First-principles data

* cubic Mn4P6N12S in I-43m, cubic: r2SCAN shifted to the HSE06 gap optical absorption edge at 10 μm⁻¹ (direct transitions only) 5.41 eV, coefficient of direct absorption for 589 nm light 0.00 per μm, ideal PCE at 0.5 μm absorber thickness (direct transitions only) 0.0 %
* normal spinel MgAl2O4: BLYP B_0 175 GPa [observed: bulk modulus = 203.1 GPa (spinel)]
* beta-MgMoO4 in C2/m, monoclinic: HSE06 calculated minimum direct band gap 5.43 eV, calculated energy gap including spin-orbit interaction 5.39 eV, density 3.79 g/cm^3, formation energy ΔE_cp relative to the most competing phases -27 meV atom⁻¹ [observed: optical gap = 4.97 eV (the energy at which the edge's Urbach tails converge, from 100 to 500 K, by optical absorption, on a single crystal), band gap = 4.97 eV (single crystal, optical absorption edge)]
* monoclinic Cu2Ni3Se8 in C2/m, monoclinic: r2SCAN imaginary part of the interband dielectric function at 3 eV 8.3, imaginary part of the interband dielectric function at 5 eV 3.8
* In0.75Ga0.25As–AlAs0.5Sb0.5 heterointerface (substrate: AlAs0.25Sb0.75(001)): HSE06 with spin–orbit coupling conduction band discontinuity ΔE_c (positive if higher in AlAs0.5Sb0.5) 1.05 eV, valence band discontinuity ΔE_v (positive if higher in In0.75Ga0.25As) 0.0500 eV, calculated E_g(In0.75Ga0.25As) 0.319 eV, calculated E_g(AlAs0.5Sb0.5) 1.42 eV
* monoclinic TaNb6Rh2 in C2/m, monoclinic: r2SCAN imaginary part of the interband dielectric function at 0.5 eV 156, imaginary part of the interband dielectric function at 0.75 eV 98, imaginary part of the interband dielectric function at 1 eV 67, imaginary part of the interband dielectric function at 1.25 eV 55, imaginary part of the interband dielectric function at 1.5 eV 48, imaginary part of the interband dielectric function at 2 eV 30
* monoclinic GaAl2N3 in Cm, monoclinic, substitutional carbon impurity at the nitrogen site, at (0.85, 0, 0.82) on Wyckoff site 2a, growth optimized to form this defect: r2SCAN with HSE06 band edges defect formation energy at the valence band maximum (q = +3) 2.30 eV, defect formation energy at the valence band maximum (q = 0) 2.91 eV, defect formation energy at the valence band maximum (q = -1) 4.55 eV
* monoclinic NbW3S4Te4 in Pm, monoclinic, substitutional selenium impurity at the sulfur site (site 2 of 4), 1 out of 8: r2SCAN electronic DOS in a window of about ±0.4 eV centered on the Fermi energy 0.352 states/eV per atom
* Al4SnSe8 in R3m: r2SCAN average volume per atom 23 Å³ per atom
* monoclinic Sr2SnSbP in P2_1/m, monoclinic, hole transport: r2SCAN with spin–orbit coupling (remark: The undoped crystal's own electrons and holes change the coefficient by 10 μV/K or more up to 10¹⁸ per cm³ at 600 K and up to 10¹⁹ at 900 K, and the second set's often at heavier doping and lower temperature too. Those values, of which some even have their sign reversed, hang on the gap, and on giving electrons and holes the same relaxation time. r2SCAN usually makes a gap too narrow. HSE06 gives these bands a gap of 0.83 eV) maximum power factor divided by relaxation time at 300 K 9.0 ×10¹⁰ W/(m K² s), maximum power factor divided by relaxation time at 600 K 16 ×10¹⁰ W/(m K² s), maximum power factor divided by relaxation time at 900 K 20 ×10¹⁰ W/(m K² s)
* trigonal FeGaRuO6 in P-31c, trigonal, calculated at 300 K: r2SCAN+U (remark: metallic, and in good metals electrons carry most of the heat; the lattice part leaves out scattering by electrons, so may be too high) single-grain lattice thermal conductivity κ_l (a axis, 100 nm grain) 3.9 W m-1 K-1, lattice thermal conductivity along the b axis within a single 100 nm grain 3.9 W m-1 K-1, lattice contribution to the thermal conductivity along c within one grain of size 100 nm 3.3 W m-1 K-1
* HfTi3O8 in P2: PET-OMAD-S (machine-learned potential) average volume per atom 11 Å³ per atom
* SrLa2Se4 in I-42d: r2SCAN+rVV10 energy above the ground-state hull 0.0 meV atom⁻¹, cohesive energy E_c 5.41 eV per atom, density 5.97 g/cm^3
* RbNdMo2O8 in Pbcn, self-trapped electron: r2SCAN trapping energy E_trap 0.72 eV, energy level below the conduction band minimum 1.76 eV, lattice deformation energy 1.04 eV, hopping activation energy E_a 0.31 eV
* Zr5Co2Au2 in Cmce: r2SCAN ρλ along the worst axis 36.1 ×10⁻¹⁶ Ω m²
* orthorhombic SrCaMnSe3 in Cmcm, orthorhombic: r2SCAN+rVV10 Mn–Se nearest-neighbor distance 2.48 Å, Ca–Se nearest-neighbor distance 2.94 Å, Sr–Se nearest-neighbor distance 3.16 Å
* monoclinic Hf3PtS4Te4 in P2/m, monoclinic, under biaxial strain of +3% in the (100) plane: r2SCAN+D3(BJ) unit cell dimension a 6.473 Å, lattice constant b 3.860 Å, unit cell dimension c 13.15 Å, density 6.926 g/cm^3, mean NN distance 2.635 Å, shortest center-to-vertex distance in the Te coordination polyhedron 2.862 Å
* tetragonal CaAgF4 in I4/mcm, tetragonal: r2SCAN calculated VBM–CBM gap 1.4 eV
* tilasite (CaMg(AsO4)F), missing arsenic atom, in the growth regime where the defect forms most readily: r2SCAN with HSE06 band edges defect formation energy at the valence band maximum (q = -3) 18.15 eV, defect formation energy at the valence band maximum (q = -4) 23.34 eV, defect formation energy at the valence band maximum (q = -5) 28.98 eV
* trigonal CaScCu2Si2 in P-3m1, trigonal: PBEsol elastic tensor component C33 104.1 GPa, elastic tensor component C44 45.70 GPa, polycrystalline Poisson's ratio ν (Hill average) 0.226, polycrystalline P-wave velocity 6.079 km/s, polycrystalline transverse sound velocity 3.617 km/s, Debye temperature Θ_D from the average sound velocity 462.7 K
* hexagonal MgPdCd in P6_3/mmc, hexagonal, (10-10) slab: r2SCAN (remark: perhaps lowered by a distortion) E_surf 1.0 J m⁻²
* monoclinic Fe5C2 in C2/c, monoclinic: r2SCAN density 7.66 g/cm^3, formation energy ΔE_cp relative to the most competing phases 173 meV atom⁻¹, cohesive energy E_c 5.33 eV per atom, D(E_F) 0.46 per eV per atom
* monoclinic ZrO2 in P2_1/c, monoclinic, complex formed by a substitutional fluorine impurity at the oxygen site and a substitutional carbon impurity at the oxygen site: r2SCAN (remark: C_O–F_O(+7) may not be converged; C_O(+6) may not be converged) association energy for (C_O-F_O) (q = +7) formed from C_O (q = +6) + F_O (q = +1) (positive if bound) -0.63 eV
* TiV2Ga3 in Cmmm: r2SCAN electronic DOS at the Fermi energy 0.41 per eV per atom
* monoclinic Cs2WO4 in C2/m, monoclinic: r2SCAN+rVV10 shear modulus of elasticity 9 GPa, elastic modulus (E) 25 GPa
* monoclinic Ba3Sr6Ag in P2_1/m, monoclinic: r2SCAN average Bader charge of Ba 0.06 e, average Bader charge of Sr 0.32 e, average Bader charge of Ag -2.00 e
* monoclinic VB2O4 in C2/c, monoclinic, (010) slab, top layer VO2, then 2 B: r2SCAN+U energy of filled surface states above the top of the valence band 0.26 eV, empty surface state depth below E_C 1.02 eV, azimuthally averaged tensile surface stress -0.5 N/m
* triclinic Cu3GaV4O14 in P1, triclinic: r2SCAN+U elastic stiffness C11 98.4 GPa, elastic stiffness C12 56.4 GPa, elastic stiffness C13 57.3 GPa, elastic stiffness C22 97.5 GPa, elastic stiffness C23 60.9 GPa, elastic stiffness C33 146 GPa
* orthorhombic Na2PdSe2 in Cmc2_1, orthorhombic: r2SCAN with spin–orbit coupling (remark: The undoped crystal's own electrons and holes change the coefficient by 10 μV/K or more up to 10¹⁹ per cm³ at 900 K, and the second set's often at heavier doping and lower temperature too. Those values, of which some even have their sign reversed, hang on the gap, and on giving electrons and holes the same relaxation time. r2SCAN usually makes a gap too narrow. HSE06 gives these bands a gap of 1.54 eV) intrinsic carrier concentration at 600 K 3.6e+16 cm^-3, intrinsic carrier concentration at 900 K 1.4e+18 cm^-3
* takedaite (Ca3(BO3)2), (0001) slab, top layer BO3, then 3 Ca: r2SCAN E_surf 0.7 J m⁻²
* monoclinic ZnH2Se2O8 in P2_1/c, monoclinic, hole transport: r2SCAN with spin–orbit coupling (remark: The holes are so heavy that they may hop rather than move in bands, which the calculation assumes) S (300 K, doping 1e+18 cm⁻³) 762 uV/K, S (300 K, doping 1e+19 cm⁻³) 564 uV/K, S (300 K, doping 1e+20 cm⁻³) 367 uV/K, S (300 K, doping 1e+21 cm⁻³) 178 uV/K
* tetragonal Lu5Ga3O in I4/mcm, tetragonal: r2SCAN ρλ along the worst axis 153 ×10⁻¹⁶ Ω m²